formula, source, cell volume [Å³]
"NaMgH3 (Pnma, 20 atoms per cell, diffraction)", experimental, 228
"Fe4C (P-43m, Z = 1)", experimental, 58
"PtSn (NiAs type (B8), P63/mmc, Z = 2, X-ray diffraction)", experimental, 80
"Pr (fcc, Fm-3m, 4 atoms per cell, 298 K)", experimental, 137
"NaC3O2N7H6 (C2/c, Z = 8, 150 K, diffraction)", experimental, 1580
"Mg3Si2O5(OH)4 (lizardite-1T, P31m, Z = 1, single crystal, X-ray diffraction)", experimental, 178
"MgZn2 (C14, P63/mmc, Z = 4, 298 K)", experimental, 202
"CuSbS2 (Pnma, 16 atoms per cell, diffraction)", experimental, 331
"BaCo2(AsO4)2 (R-3, hexagonal axes, Z = 3)", experimental, 510
"Y3ReB7 (Cmcm, 44 atoms per cell, diffraction)", experimental, 527
"RbYbS2 (R-3m, hexagonal axes, Z = 3)", experimental, 313
"ZrSiO4 (zircon, I41/amd, 24 atoms per cell, natural)", experimental, 261
"FeCuCr4S8 (spinel, F-43m, Z = 4, powder, ordered tetrahedral cations)", experimental, 971
"BaPd2 (C15 Cu2Mg type, Fd-3m, 24 atoms per cell)", experimental, 503
"NiSbS (cubic, same type as NiAsS, P213, Z = 4)", experimental, 208
"H4C6NClO2 (Pna21, Z = 4, 120 K, diffraction)", experimental, 624
"BaCuSi4O10 (P4/ncc, Z = 4, diffraction)", experimental, 895
"Pu (ε, Im-3m, 2 atoms per cell, 773 K, X-ray diffraction)", experimental, 48
"CaMoO3 (Pnma, Z = 4, diffraction)", experimental, 237
"C (graphite, P63/mmc, 4 atoms per cell)", experimental, 35
"C32H28N4NiO8 (P-1, 73 atoms per cell, 296 K, diffraction)", experimental, 749
"Mg2Si (Fm-3m, Z = 4)", experimental, 255
"SrO (Fm-3m, Z = 4, 298 K, diffraction)", experimental, 138
"Na8(AlSiO4)6(BH4)2 (sodalite, P-43n, 54 atoms per cell, powder, X-ray Rietveld refinement)", experimental, 709